DFT results

orthorhombic Ca$_2$LaPt (Cmcm, no. 63); r2SCAN meta-GGA; μ$_{0M}$ 0.047 T; DOS spin polarization at E$_F$ 15 %
Pd8Pt2Zn (C2/m); r2SCAN meta-GGA; μ$_{0M}$ 0.084 T; DOS spin polarization at E$_F$ -15 %
quaternary Heusler MnCoNiSn; r2SCAN meta-GGA; μ$_{0M}$ 1.26 T; DOS spin polarization at E$_F$ 40 % [measured: saturation moment per atom 1.2 μB (5 K, magnetisation isotherm to 50 kOe)]
BaYZn2Ge2 (P63/mmc); r2SCAN meta-GGA; μ$_{0M}$ 0.054 T; DOS spin polarization at E$_F$ 24 %
rhombohedral Ac$_6$TcO$_{12}$ (R$\bar{3}$, no. 148); r2SCAN meta-GGA; μ$_{0M}$ 0.035 T
Na2V(CO3)(PO4) (P21); r2SCAN+U; μ$_{0M}$ 0.16 T
monoclinic Li$_2$Mn(CO$_3$)(PO$_4$) (P2$_1$/m, no. 11); r2SCAN+U; μ$_{0M}$ 0.35 T
K2PaPuSe4 (P2/m); r2SCAN+rVV10; μ$_{0M}$ 0.34 T; DOS spin polarization at E$_F$ 100 %
trigonal TlMnNpCl$_6$ (P$\bar{3}$1c, no. 163); r2SCAN+U+rVV10; μ$_{0M}$ 0.043 T
UIr2 (Fd-3m); r2SCAN meta-GGA; μ$_{0M}$ 0.46 T; DOS spin polarization at E$_F$ 26 %
Mn2CoRu (P4/mmm); r2SCAN meta-GGA; μ$_{0M}$ 1.69 T; DOS spin polarization at E$_F$ 59 %
monoclinic V$_3$O$_7$ (C2/c, no. 15); r2SCAN+U; μ$_{0M}$ 0.095 T
cubic Ra$_2$YPtO$_6$ (Fm$\bar{3}$m, no. 225); r2SCAN meta-GGA; μ$_{0M}$ 0.077 T; DOS spin polarization at E$_F$ -99 %
orthorhombic NiPd$_6$Zn$_2$ (Fmmm, no. 69); r2SCAN meta-GGA; μ$_{0M}$ 0.14 T; DOS spin polarization at E$_F$ -36 %
rhombohedral EuAmO$_4$ (R$\bar{3}$m, no. 166); r2SCAN meta-GGA; μ$_{0M}$ 1.50 T; DOS spin polarization at E$_F$ 100 %
Ba4ZnSn (C2/c); r2SCAN meta-GGA; μ$_{0M}$ 0.041 T; DOS spin polarization at E$_F$ -38 %
orthorhombic V$_3$Cr$_{13}$ (Amm2, no. 38); r2SCAN meta-GGA; μ$_{0M}$ 0.063 T; DOS spin polarization at E$_F$ -20 %
orthorhombic Ba$_4$Y$_2$Cu$_5$PdO$_{14}$ (Pmmm, no. 47); r2SCAN+U; μ$_{0M}$ 0.034 T; DOS spin polarization at E$_F$ -40 %
triclinic Cu$_3$Cr$_2$O$_8$ (P$\bar{1}$, no. 2); r2SCAN+U; μ$_{0M}$ 0.076 T; DOS spin polarization at E$_F$ -100 %
cubic Ta$_2$WMn (Fm$\bar{3}$m, no. 225); r2SCAN meta-GGA; μ$_{0M}$ 0.13 T; DOS spin polarization at E$_F$ -61 %
tetragonal Ta$_4$FeAs (P4/mcc, no. 124); r2SCAN meta-GGA; μ$_{0M}$ 0.019 T; DOS spin polarization at E$_F$ -7 %
tetragonal TiMn$_2$Al$_5$ (I4/mmm, no. 139); r2SCAN meta-GGA; μ$_{0M}$ 0.56 T; DOS spin polarization at E$_F$ -48 %
orthorhombic Sr$_6$SbSe$_4$ (Cmcm, no. 63); r2SCAN+rVV10; μ$_{0M}$ 0.032 T
triclinic NaCrGe$_2$Cl$_8$ (P$\bar{1}$, no. 2); r2SCAN+U+rVV10; μ$_{0M}$ 0.12 T